Simulation summary

Formula  Symmetry  System  experiment  Method  Result
AgGaSiTe4  I-4  -  -  r2SCAN+rVV10  E_f -0.21 eV per atom
Nd3InC  Pm-3m  -  -  r2SCAN meta-GGA  avg. imaginary dielectric constant from band-to-band transitions (800–2500 nm) 21.7; ⟨σ_abs⟩/V over the 700–1350 nm band for a small sphere in H₂O 5.2 μm² per μm³; ⟨σ_abs⟩/V over the 400–700 nm band for a small sphere in H₂O 14.8 μm² per μm³
Rb  Im-3m  -  -  TPSS  mean density of states in a window of roughly ±0.4 eV centred on EF 0.913 states/eV per atom
CrVO4-type InPO4  Cmcm  -  density 4.9 g/cm³ (orthorhombic, 298 K)  r2SCAN meta-GGA  density ρ 4.78 g cm⁻³; formation energy ΔEcp relative to the most competing phases -60 meV per atom; atomization energy per atom 5.11 eV per atom
RbBaSb  P63/mmc  -  -  r2SCAN+rVV10  density ρ 4.82 g cm⁻³; formation energy ΔEcp relative to the most competing phases -67 meV per atom; atomization energy per atom 2.97 eV per atom
NbSbS2  P-6m2  -  -  vdW-DF-cx  volume per atom 20.5 Å³/atom
NiRhAl2  P4/mmm  -  -  DFT (PBEsol)  θD^el 495.3 K
α-LiAlO2  R-3m  at 1.5 GPa  LiAlO2 (P41212) at ambient pressure: volume 10.52 Å³/atom (diffraction)  rSCAN  volume per atom 7.9 Å³/atom
RaBaCoF6  I4mm  -  -  r2SCAN meta-GGA  computed energy band gap 1.75 eV
Pt4Be3  P4/mmm  -  -  r2SCAN meta-GGA  net spin moment 0.00 μB per atom
BPS4  P-4n2  -  BPS4 (alloy, Ibam): band gap 3.3 eV (UV-vis-NIR spectroscopy)  r2SCANh  computed energy band gap 3.24 eV
CoPd  C2/m  -0.5% isotropic strain within the (100) plane  -  MEAM (force field)  volume per atom 12.9 Å³/atom
MgZnS2  I-42d  -  -  r2SCAN meta-GGA  E_f -1.30 eV per atom
Cd2IBr3  Pm  -  -  HSE06 with spin-orbit coupling  Rashba parameter at the valence band maximum (HSE06) 0.50 eV Å; overall single-axis fraction of the CBM spin texture (HSE06) 53 %; HSE06+SOC band gap indirectness (E_dir − Eg) 0.00 eV; overall uniaxial spin fraction at the valence band maximum in HSE06 87 %; valley splitting Δv of the valence band edge at the HSE06 level 0.000 meV
AgGaSi2P4  Pm  -  -  HSEsol  density ρ 3.86 g cm⁻³; formation energy ΔEcp relative to the most competing phases 75 meV per atom
M'-LuTaO4  -  window: 120 400  -  r2SCAN meta-GGA  dominant Raman peak position (120–400 cm⁻¹ window) 281 1/cm; Raman scattering efficiency of the strongest peak in the 120–400 cm⁻¹ range 97.1 10⁻⁹ per cm and steradian; differential Raman cross-section per unit volume summed over all non-LO lines between 120 and 400 cm⁻¹ 293.4 10⁻⁹ per cm and steradian; integrated intensity of the strongest Raman peak between 120 and 400 cm⁻¹ relative to the total above 50 cm⁻¹ (LO modes excluded) 12 %; highest Γ-point phonon frequency without LO–TO splitting 815 1/cm